Calculated properties

| Formula | Symmetry | measured | Theory | V/N [A^3/atom] |
|---|---|---|---|---|
| ZnS (zinc sulfide) | I4/m, #87 | ZnS (P63mc): volume = 19.81 Å³/atom (diffraction) | r²SCAN | 23.3 |